Computed values

compound, symmetry, system, theory, remark, result, experiment
MoTaZr, "Cmmm, No. 65", -, DFT-PBE, -, volume 19 Å³ per atom, -
In2TeSe, P63mc, "sheet, 1 layer", SevenNet-l3i5+D3(BJ) (machine-learned potential), -, cleavage energy 0.3 J/m², -
fluorite-type strontium dichloride, -, +3% biaxial strain in the (001) plane, DFT (LDA), without LO-TO splitting, top optical phonon 202 cm⁻¹, -
Ag3SbSe3, "R3c, No. 161", -, r2SCAN+rVV10, -, net moment 0.0 μB per atom, -
LaTe (lanthanum monotelluride), "Fm-3m, No. 225", on the lattice of InTe, DFT-r2SCAN, -, density of states within about 0.2 eV of the Fermi level 0.583 states/eV per atom; mean Fermi velocity 7.531 10⁵ m/s, -
Rh2DyPr, "Fm-3m, No. 225", -, DFT-PBE, -, density 9.83 g/cm³; energy above competing phases 56 meV/atom; states at Fermi level 0.63 per eV per atom, -
magnesite (magnesium carbonate), -, "+1.6% biaxial strain in the (10-10) plane, other dimensions held", PET-MAD-S 1.6 (machine-learned potential), -, "energy relative to the unstrained cell 3.759 meV/atom; mean in-plane stress, positive in tension 3.875 GPa", -
B2 FeCo(110) slab, -, 10.0 Å film, WC, -, work function 4.7 eV, -
Al2Rb2B2O7, "P321, No. 150", temperature: 300, "Boltzmann equation in PET-MAD, on a structure that the potential relaxed and DFT didn't", -, "mean lattice thermal conductivity at 300 K by the Boltzmann equation in a learned potential 0.99 W/(m K); lattice thermal conductivity in its best direction at 300 K by the Boltzmann equation in a learned potential 1.11 W/(m K); lattice thermal conductivity in its worst direction at 300 K by the Boltzmann equation in a learned potential 0.75 W/(m K); ratio of the best direction's lattice thermal conductivity to the worst's at 300 K by the Boltzmann equation in a learned potential 1.49; mean lattice thermal conductivity with one isotope of each element at 300 K by the Boltzmann equation in a learned potential 1.00 W/(m K); mean width of the phonons, as a share of their frequency, at 300 K by the Boltzmann equation in a learned potential 7.9 %", -
CsSe3Cl, P2, -, DFT-r2SCAN, -, energy of formation -0.9 eV per atom, -
YCH, "C2/m, No. 12", -, DFT-r2SCAN, -, density 4.34 g/cm³; energy above competing phases 1 meV/atom; cohesive energy 5.30 eV/atom; states at Fermi level 0.21 per eV per atom, -
TiCr2O4F2, "P42/mnm, No. 136", -, DFT-PBE, -, theoretical least direct gap 0.88 eV, -
ZrRhGe, Pnma, -, DFT-r2SCAN, -, shear modulus 86 GPa; Young's modulus 223 GPa, -
MnKP, "P4/nmm, No. 129", -, DFT-PBE, -, volume 28 Å³ per atom, volume = 23.36 Å³/atom (diffraction)
Fe4CoMgO8, "R3m, No. 160", -, G0W0 from HSE06, -, least direct gap within one spin by G0W0 from HSE06 3.16 eV; splitting of the conduction edge between the spins by G0W0 from HSE06 0.47 eV; band gap by G0W0 from HSE06 2.69 eV; splitting of the valence edge between the spins by G0W0 from HSE06 1.02 eV, -
alpha-MgH2, P42/mnm, -, PBEsol on HSE06 bands with spin–orbit coupling, -, electron mobility at 300 K (mean over directions) 170.1 cm²/(V s); electron mobility at 300 K (in the basal plane) 162.6 cm²/(V s); electron mobility at 300 K (along c) 185.2 cm²/(V s), -
AgPb3, Pm-3m, -, DFT-PBEsol, -, theoretical band gap 0.0 eV, -
cubic SrSnO3, Pm-3m, -, DFT-r2SCAN, -, electronic permittivity by r2SCAN 3.86, -
PdAs2 (palladium diarsenide), -, "slab model of the (001) surface, about 9 Å thick, with Sb for the outermost As", DFT-r2SCAN, -, density of states within about 0.2 eV of the Fermi level 0.368 states/eV per atom, -
MoRuRhAl, P4mm, -, DFT-r2SCAN, -, "density of states within about 0.2 eV of the Fermi level 0.627 states/eV per atom; mean Fermi velocity 4.992 10⁵ m/s; Drude plasma energy (mean over directions) 5.928 eV; Drude plasma energy (in the basal plane) 6.206 eV; Drude plasma energy (along c) 5.328 eV; resistivity times mean free path, ρλ (mean over directions) 7.974 10⁻¹⁶ Ω m²", -
SnHgNa2S4, "I-42m, No. 121", -, DFT-r2SCAN, -, energy of formation -0.8 eV per atom, -
AgTbTe2, "P212121, No. 19", temperature: 300, DFT-r2SCAN, -, lattice thermal conductivity in its best direction at 300 K by the Boltzmann equation in r2SCAN 0.77 W/(m K); mean lattice thermal conductivity with one isotope of each element at 300 K by the Boltzmann equation in r2SCAN 0.75 W/(m K); share of the heat-carrying phonons' scattering that is by four-phonon collisions at 300 K by the Boltzmann equation in r2SCAN 12 %; free path beyond which half of the heat is carried at 300 K by the Boltzmann equation in r2SCAN 32.9 nm, -
Mn2CrO6, "Cmce, No. 64", "two-dimensional (2D) nanosheet, 2 layers", MACE-MPA-0+D3(BJ) (machine-learned potential), -, cleavage energy 0.2 J/m², -
TlAsTe2, "R-3m, No. 166", -, HSE06+D3, -, theoretical band gap 0.2 eV, TlAsTe2 (amorphous): optical gap = 0.62 eV (300 K)